{"formula": "tetragonal ordered Mg0.2Hg0.8S", "sg": "I-4m2", "xc": "HSE", "calculated energy gap [eV]": 0.98}
{"formula": "alpha-CuI2O6", "case": "N substitutional on O (site 3 of 6), 1 out of 24", "xc": "HSE", "calculated HOMO-LUMO energy gap ΔEHL [eV]": 2.542, "net spin magnetisation per cell [μB]": 5, "largest local spin magnetic moment μ_spin [μB]": 0.770}
{"formula": "MgVSe2", "sg": "C2/m", "xc": "LDA", "net magnetization [μB per atom]": 0.00}
{"formula": "rhombohedral YIn2CrS6", "sg": "R3", "xc": "r²SCAN", "ab-plane hole mass [m_0]": 3.6, "hole effective mass along c [m_0]": 2.8}
{"formula": "monoclinic Rb2HgBr3Cl", "sg": "Cm", "case": "lattice parameters set to K2HgBr3Cl values", "xc": "r²SCAN", "softest optical mode frequency at q = 0 (negative if unstable) [cm^-1]": 27.96, "average ε∞": 3.262, "n∞ (orientational average)": 1.806}
{"formula": "AlSnSbO6", "sg": "P-31c", "case": "interstitial H", "xc": "HSE", "charge-state transition level (1+/0) referenced to the VBM [eV]": 3.53, "charge-state transition level (1+/0) under the CBM [eV]": 0.03}
{"formula": "tetragonal VNi4Al5", "sg": "P4/mmm", "xc": "r²SCAN", "partial DOS of V 3d states at EF per eV and V atom": 0.64, "partial DOS of Ni 3d states at EF per eV and Ni atom": 0.40, "partial DOS of Al 3p states at EF per eV and Al atom": 0.19}
{"formula": "trigonal KNaWCl6", "sg": "P-31c", "xc": "r²SCAN+U+rVV10", "energy above hull (E_hull) [meV per atom]": 38, "mass per unit volume [g/cm^3]": 2.99}
{"formula": "cubic Sm3Rh4Ge13", "sg": "Pm-3n", "xc": "r²SCAN", "remark": "4f levels left out", "calculated energy gap [eV]": 0.00}
{"formula": "HgZn3O4", "sg": "Pmn21", "xc": "r²SCAN", "average on-site force constant of Hg [N/m]": 105, "average on-site force constant of Zn [N/m]": 167, "average on-site force constant of O [N/m]": 177}
{"formula": "MgRu2O6", "sg": "P42/mnm", "xc": "r²SCAN", "Mg-site Vzz [×10²¹ V/m²]": -0.185, "asymmetry parameter of the electric field gradient at Mg": 0.97, "modulus of the magnesium nuclear quadrupole coupling e²Qq/h [MHz]": 0.891, "highest zero-field quadrupole resonance frequency of the Mg nuclei [MHz]": 0.237, "Ru-site Vzz [×10²¹ V/m²]": -2.84, "asymmetry parameter of the electric field gradient at Ru": 0.55}
{"formula": "MgAs2Se4", "sg": "R-3m", "xc": "r²SCAN+rVV10", "cell volume per atom [Å³/atom]": 22.6}
{"formula": "rhombohedral ordered In0.6Al0.4As0.2Sb0.8", "sg": "R3m", "xc": "PET-OMAD-S (machine-learned potential)", "Hill-averaged shear modulus GH [GPa]": 22.66, "VRH-averaged elastic modulus E [GPa]": 58.45, "elastic constant C11 [GPa]": 80.42, "elastic constant C12 [GPa]": 30.37, "elastic constant C13 [GPa]": 27.05, "elastic constant C33 [GPa]": 87.63}
{"formula": "triclinic ZnInGaTeS3", "sg": "P1", "xc": "r²SCAN+rVV10 and r²SCAN", "remark": "signs depend on the cell's orientation", "d11 coefficient [pC/N]": 1.7, "d12 coefficient [pC/N]": -0.6, "d13 coefficient [pC/N]": -0.1, "d14 coefficient [pC/N]": -4.2, "d15 coefficient [pC/N]": 1.4, "d16 coefficient [pC/N]": 0.1}
{"formula": "tetragonal SnZr3", "sg": "I4/mmm", "xc": "PET-MAD-S 1.6 (machine-learned potential)", "cell volume per atom [Å³/atom]": 22.2, "experiment": "SnZr3 (Pm-3n): volume = 22.31 Å³/atom (diffraction)"}
{"formula": "orthorhombic Lu2CoB6", "sg": "Pbam", "xc": "r²SCAN", "interband contribution to ε2 at 3 eV": 12, "interband contribution to ε2 at 5 eV": 7.7}